Calculated properties

crystal; symmetry; system; measured; functional; compression modulus [GPa]
GaBP2; R3m; [0001]–[1-100] shear strain: +1.8%; -; DFT-PBEsol; 112
MoSiC2; R3m; -; -; DFT-PBEsol; 224
Al2InSb3; P3m1; -; -; DFT-r2SCAN; 52
Hf2NbCN2; P-3m1; -; -; PET-OMat-S (machine-learned potential); 255
ordered Ba0.5Sr0.5Cl2; Pmmn; (2,2) superlattice; -; DFT-PBE; 32
B1 BaS; -; -; bulk modulus = 55.6 GPa; DFT-PBEsol; 47
ordered Sc0.5Al0.5N; P4/nmm; -; -; DFT-PBEsol; 224
YNaS2; R-3m; -; -; WC; 48
SnZnAc2; Fm-3m; -; -; PET-OMat-S (machine-learned potential); 42
InAuY; P-62m; -; -; DFT-r2SCAN; 93
CaU3O10; P1; -; -; DFT-r2SCAN; 55
Al2NiCu; Fm-3m; -; -; PET-OMAD-S (machine-learned potential); 140
Cd2Eu; Imma; -; -; DFT-r2SCAN; 40
BiAsSeTe2; R3m; -; -; optB88-vdW; 31
BeH2; P42/mnm; -; -; DFT-PBEsol; 86
HgSrO2; R-3m; -; -; PET-OMAD-S (machine-learned potential); 60
rock salt ScSb; -; -; bulk modulus = 58 GPa; revTPSS; 70
SiGeO4; I41md; -; -; DFT-PBEsol; 257
Au2HfAl; Fm-3m; -; -; DFT-r2SCAN; 158
NaCl-type RbI; -; -; bulk modulus = 11.1 GPa (298 K, adiabatic); DFT-PBE; 9
Sn8Cu3Au5; C2/m; -; -; MACE-MPA-0 (machine-learned potential); 73
NbP; I41md; at 12 GPa; NbP (I41md) at ambient pressure: bulk modulus = 207 GPa (synchrotron XRD in a diamond anvil cell); PET-OMAD-S (machine-learned potential); 231
NiZnO2; I41/amd; -; -; DFT-r2SCAN; 205
rock salt LaTe; Fm-3m; -; bulk modulus = 60.6 GPa; DFT-PBEsol; 62
zinc blende BAs; -; -; bulk modulus = 148 GPa (zinc blende); DFT-PBE; 132
wurtzite AlN; P63mc; -; bulk modulus = 210 GPa (wurtzite, derived from measured elastic constants); DFT-PBEsol; 202
Be2SiO4; I-4; -; Be2SiO4 (phenakite, R-3): bulk modulus = 201 GPa (single crystal, isothermal, single-crystal XRD compression); DFT-r2SCAN; 159
fluorite-type F2Pb; -; -; bulk modulus = 61 GPa (fluorite, mean cation polyhedral modulus, equals crystal's by symmetry); PET-OMAD-S (machine-learned potential); 68
ordered Cs0.5Rb0.5F; Fd-3m; -; -; DFT-r2SCAN; 28
SrCaGa4H4; P-3m1; -; -; DFT-r2SCAN; 52
ScTaO4; I-4m2; -; -; DFT-PBEsol; 177
Nb2TiC3; P-3m1; -; -; PET-MAD-S 1.6 (machine-learned potential); 240